With r2SCAN, we obtain for La6Cu5Al (Cmmm) a mean Bader charge on lanthanum atoms of 1.16 e, a mean Bader charge on copper atoms of -1.19 e and a mean Bader charge on aluminum atoms of -1.01 e.
With r2SCAN+rVV10 shifted to the HSE06 gap, we obtain for InZrI6 (C2) an index of refraction at 4° to the a-axis for a wavelength of 589 nm of 2.46, a refractive index along the b axis at 589 nm of 2.53 and a refractive index (589 nm, nearly ⊥ ab plane) of 2.65.
With OFR2, we obtain for Cr7C3 (Pnma) a net spin moment of 0.00 μ_B/atom.
With r2SCAN+U, we obtain for CrMoF5 (P21/c) a ratio of bulk to shear moduli (K/G) of 2.08, a longitudinal wave velocity of 4.01 km/s, a vt of 2.17 km/s, a Debye-averaged speed of sound of 2.42 km/s, a θD of 294 K and a κ_min of 0.77 W m-1 K-1.
Calculations on the a-Be0.5Zr0.5O1.09N0.27/ML tungsten disulfide heterojunction with r2SCAN with hybrid band edges (remark: a learned potential made the glass; this method failed its lab check) yield a conduction band offset (Be0.5Zr0.5O1.09N0.27 relative to WS2) of 1.713 eV and a valence band offset (hole barrier) of 0.813 eV.
With r2SCAN, we obtain for SrBi2PtO6 (R3) a strontium electric field gradient (Vzz) of 5.38 ×10²¹ V/m², a ηQ(Sr) of 0.00, a Sr quadrupolar coupling magnitude of 39.7 MHz and a highest-frequency Sr NQR line of 6.61 MHz.
With RPBE, we obtain for the (0001) surface of YNb3Se6 (P6322) (remark: on (0001), next to Y) a dissociation barrier of adsorbed CO2 (RPBE) of 0.92 eV, a transition-state energy ETS for dissociative adsorption of CO2 with the RPBE functional of -0.17 eV and a RPBE dissociative adsorption energy of CO2 (adjacent fragments) of -0.41 eV.
Calculations on V3ReW2P6 (P-31m) with HSE06 yield an electronic DOS in a window of about ±0.4 eV centered on the Fermi energy of 0.329 states/eV per atom, a highest Gamma-point phonon wavenumber of the calculated cell of 469.0 cm^-1 and a mixing energy relative to VWP2 and VReP2 in the P-3m1 structure of -9.302 meV/atom.
Calculations on wurtzite ZnS (P63mc) with r2SCAN yield a cell volume per atom of 19.6 Å3/atom. Experiment gives it a volume of 19.81 Å³/atom (diffraction).
With r2SCAN, we obtain for Co3SnTe5 (P2/m) a tin electric field gradient (Vzz) of 17.2 ×10²¹ V/m² and a ηQ(Sn) of 0.65.
With r2SCAN, we obtain for La2Ni4ZnSb3 (P-4m2) a lanthanum electric field gradient (Vzz) of -2.71 ×10²¹ V/m², a ηQ(La) of 0.91, a La quadrupolar coupling magnitude of 13.5 MHz, a highest-frequency La NQR line of 2.63 MHz, a zinc electric field gradient (Vzz) of -0.71 ×10²¹ V/m² and a ηQ(Zn) of 0.00.
With HSE06, we obtain for Li5AlS4 (P21/m) a high-frequency relative permittivity of 3.96, an index of refraction (n) of 1.99, a birefringence magnitude of 0.042, a reflectance R (hν < Eg) of 0.110 and an electronic polarizability of 19.7 Å³ per formula unit.